compound; space group; system; expt.; theory; remark; result
BaFe2S4; Imm2, #44; -; -; r2SCAN+rVV10; -; cell volume per atom 25 Å3/atom
LiI; Fm-3m; +1% uniaxial strain along [001]; -; PBE+SOC; -; "strain-induced change in total energy 0.211 meV atom⁻¹; axial stress under uniaxial loading (tensile positive) 0.243 GPa"
Mn3Hf2N4; Cm; -; -; r²SCAN; -; "crystallographic density D_x 8.70 g/cc; energy relative to competing phases 52 meV atom⁻¹; cohesive energy per atom 5.76 eV/atom; total DOS at the Fermi energy 0.16 per eV per atom"
Ta8GeTe; P4/nmm, #129; -; -; PBE; -; "crystallographic density D_x 14.25 g/cc; energy relative to competing phases 29 meV atom⁻¹; cohesive energy per atom 7.27 eV/atom; total DOS at the Fermi energy 0.73 per eV per atom"
CsCuWSe4; I-4, #82; -; -; PBE; -; "crystallographic density D_x 5.18 g/cc; energy relative to competing phases -15 meV atom⁻¹; cohesive energy per atom 3.94 eV/atom"
Nb3Ag; Pm-3m; on the lattice of W3Ag; -; PBEsol; -; "mean nearest-neighbour (NN) spacing 2.806 Å; Nb-site bond length averaged over the 12 nearest neighbours 2.806 Å"
WRe2; P6/mmm, #191; -; -; PBE; -; "crystallographic density D_x 19.70 g/cc; energy relative to competing phases 301 meV atom⁻¹; cohesive energy per atom 7.73 eV/atom; total DOS at the Fermi energy 1.07 per eV per atom"
ScTiN2; P4/mmm; -; -; rSCAN; doubtful: it includes the strain energy of another functional's geometry; ScN–TiN mixing energy (Fm-3m endmembers as reference) 34.63 meV atom⁻¹
NaYSe2; R-3m; -; -; PBEsol on HSE06 bands with spin–orbit coupling; -; "300 K ab-plane hole mobility μ_h 43.66 cm²/(V s); hole mobility μ_h along [001] at 300 K 10.36 cm²/(V s); average μ_h in the strain plane at 300 K 43.66 cm²/(V s); hole mobility perpendicular to the strained plane at 300 K 10.36 cm²/(V s)"
K2LiIrO6; Fm-3m, #225; -; -; PBE; -; "crystallographic density D_x 4.61 g/cc; energy relative to competing phases 31 meV atom⁻¹; cohesive energy per atom 4.01 eV/atom"
NaCeO2; I4_1/amd, #141; -; ordered moment = 0.57 μB (for Ce, 1.5 K, neutron powder diffraction); r²SCAN; -; "maximum magnetic moment on an individual atom 0.92 μB; μ_0M 0.00 T; E(lowest non-FM order) − E(FM) -1 meV per magnetic atom"
CsCu2AsO4; I4/mcm, #140; -; -; r²SCAN; -; formation enthalpy -1.2 eV/atom